Calculated properties

r2SCAN gives orthorhombic Au2Ca (Imma) a share of sunlight that a flat surface absorbs of 40 %, a plasmonic quality −ε1/ε2 at 633 nm of 0.16, a reflectance at 633 nm of 48 %, a transmittance of daylight through a film 10 nm thick of 36 %, a contrast of the reflectance between polarisations at 633 nm of 38 points and a ratio of the second-greatest to the greatest of the three principal plasma energies of 0.89. PBE gives trigonal In2Zn3S6 (P3m1) an energy of formation of -0.64 eV per atom. GLLB-SC gives orthorhombic MgTe (Cmc21) a mean electron mass of 0.21 electron masses. r2SCAN gives HgGeF6 (R-3) a density of 6.00 g/cm³, an energy above competing phases of -92 meV/atom and a cohesive energy of 3.48 eV/atom. r2SCAN gives Na2Fe(CO3)2 (R-3) a density of 3.18 g/cm³, an energy above competing phases of 36 meV/atom and a cohesive energy of 5.23 eV/atom. WC predicts that orthorhombic FeCo (Cmmm) has a density of states within about 0.2 eV of the Fermi level of 0.892 states/eV per atom, a mean Fermi velocity of 3.626 10⁵ m/s, a spin polarisation near the Fermi level of -60.05 % and a largest spin moment on one atom of 2.570 μB. In the lab, FeCo (Pm-3m) shows an ordered moment of 2.8 μB (for Fe, ordered alloy, approximate, neutron diffraction and magnetization). r2SCAN+rVV10 predicts that LiZnSb (F-43m) has a volume of 20.1 Å³ per atom. r2SCAN predicts that orthorhombic MgNa2F4 (Pbam) has an energy of formation of -3.34 eV per atom. MACE-MPA-0 (machine-learned potential) predicts that hexagonal PtRu3 (P-6m2) has a volume of 14.3 Å³ per atom. r2SCAN+rVV10 gives rhombohedral AcK3I6 (R-3) a net moment of 0.00 μB per atom. PBEsol predicts that Al (Fm-3m) has an elastic constant C44 of 38.77 GPa, a Poisson's ratio (Hill average) of 0.317, a longitudinal speed of sound in a polycrystal of 6.831 km/s, a transverse speed of sound in a polycrystal of 3.537 km/s and an elastic Debye temperature of 466.0 K. In experiments on it, the C44 is 28 GPa (single crystal, 300 K), the Poisson's ratio is 0.33 (fcc), the longitudinal speed of sound is 6.42 km/s (298 K), the transverse speed of sound is 3.04 km/s (polycrystal, 295 K) and the Debye temperature is 390 K (fcc, 298 K). r2SCAN gives rhombohedral Zn4La3NaI2 (R-3m) a spin polarisation of the current, negative for the minority spin of 18 %, a lowest plasma frequency of any direction of 0.09 eV, a highest plasma frequency of any direction of 1.41 eV, a resistivity times mean free path of 106.8 10⁻¹⁶ Ω m², a resistivity times mean free path, along the best axis of 71.5 10⁻¹⁶ Ω m² and a root-mean-square Fermi velocity of 2.52 10⁵ m/s. PBE gives ZnSe a hole mass (harmonic mean over directions) of 0.220 m_e. As measured, ZnSe (F-43m) has a hole mass of 0.6 m_e (zincblende). PBEsol predicts that rhombohedral GaIn3O6 (R3) has a mean electron mass of 0.16 electron masses. r2SCAN+rVV10 predicts that CuGa5Te8 (P-42m) has a density of 5.72 g/cm³, an energy above competing phases of 7 meV/atom and a cohesive energy of 3.17 eV/atom. r2SCAN gives Ta4MnB5 (Cmcm) (remark: the magnetic order is undecided) a net moment of 0.23 μB per atom. PBEsol gives B2 AlRu (Pm-3m) an energy of formation of -0.64 eV per atom. As measured, it has a formation enthalpy of -124 kJ/mol (by direct synthesis calorimetry). r2SCAN gives K2As3 (Fmmm) a density of 3.15 g/cm³, an energy above competing phases of -29 meV/atom and a cohesive energy of 2.60 eV/atom. r2SCAN predicts that tetragonal TiZrPb2O6 (I4mm) has a density of 7.94 g/cm³, an energy above competing phases of 31 meV/atom and a cohesive energy of 5.92 eV/atom. PBE predicts that SrRu2Si2 (I4/mmm) has a density of 6.22 g/cm³, an energy above competing phases of -155 meV/atom, a cohesive energy of 5.51 eV/atom and a states at Fermi level of 0.39 per eV per atom. r2SCAN+rVV10, at 0 K, by one route predicts that monoclinic KHTeO3 (P21) has a spontaneous polarisation of 46.5 μC/cm². r2SCAN+D3 predicts that triclinic C2H5S2Cl9 (P1) has a density of 1.79 g/cm³. MACE-MPA-0 (machine-learned potential) predicts that monoclinic TiHfGeSi3 (C2) has a shear modulus (Hill average) of 91.50 GPa and a Young's modulus (Hill average) of 226.8 GPa. r2SCAN predicts that La3NiGe5 (R32) has a density of 6.83 g/cm³, an energy above competing phases of 28 meV/atom, a cohesive energy of 4.81 eV/atom and a states at Fermi level of 0.41 per eV per atom. r2SCAN predicts that monoclinic OsBa2KO6 (P21/c) has a density of 6.14 g/cm³, an energy above competing phases of -2 meV/atom, a cohesive energy of 5.13 eV/atom and a states at Fermi level of 0.27 per eV per atom. r2SCAN+rVV10, from the optical spectrum predicts that orthorhombic Y2SrTe3Se3 (Pmmn) has a plasma energy of the free electrons of 5.12 eV. PBEsol predicts that high-temperature clinoenstatite (MgSiO3) (-1% uniaxial strain parallel to [010]) has a calculated smallest direct gap of 4.749 eV. As measured, unstrained MgSiO3 (enstatite, Pbca) has a band gap of 8.8 eV (300 K, normal-incidence specular reflectance). PBE predicts that tetragonal LiB3 (P4/mbm) has a density of 1.76 g/cm³, an energy above competing phases of -133 meV/atom, a cohesive energy of 5.33 eV/atom and a states at Fermi level of 0.00 per eV per atom. PBEsol gives rock-salt BaSe (Fm-3m) (under 2 GPa pressure) a volume of 33.8 Å³ per atom. Experimentally, BaSe (Fm-3m) at ambient pressure has a volume of 35.94 Å³/atom (diffraction). r2SCAN predicts that tetragonal ZnBaAsH (P4/nmm) has a net moment of 0.00 μB per atom. PBE gives Sb-doped Ag (0.3% Sb, grain size d = 25 nm, Σ5(310) GBs) a segregation energy of -0.373 eV. r2SCAN predicts that TaCo2Os (P4/mmm) has a largest atomic moment of 1.43 μB, a magnetisation of 0.00 T, a size of the spin polarisation at Fermi level of 0.0 % and a lead of parallel spins over the best other order of -93 meV per magnetic atom.